DFT (r2SCAN) predicts that Cs1 H1 O4 S1 [P2_1/m] has a V/N of 16 Å^3/atom. As measured, Cs1 H1 O4 S1 (P21/c) has a volume of 16.34 Å³/atom (diffraction).
r2SCAN+rVV10 gives Cs3 La1 S6 Y2 [C2/m] a one-dimensional rms displacement of Cs atoms at 0 K of 0.046 angstrom, a one-dimensional rms displacement of La atoms at 0 K of 0.037 angstrom, a one-dimensional rms displacement of Y atoms at 0 K of 0.040 angstrom and a one-dimensional rms displacement of S atoms at 0 K of 0.053 angstrom.
DFT (r2SCAN) gives Ba2ZnSe2F2 [P-4m2] a distance to the convex hull of 20 meV atom⁻¹, a cohesion energy of 4.47 eV atom⁻¹ and a crystal density of 5.43 g/cm³.
r2SCAN+U predicts that Cl6 Co1 Cu1 Rb2 [C2/m] has a m*_DOS (electrons) of 5.6 m_e, an effective conduction band density of states (300 K) of 3.3e+20 cm⁻³, an E(next same-spin CB) − E(lowest CB) of 3.81 eV, an absolute energy difference between the majority- and minority-spin conduction band edges of 1.68 eV, a hole mass of 1.0 m_e and an effective hole mass for density of states calculations of 1.3 m_e.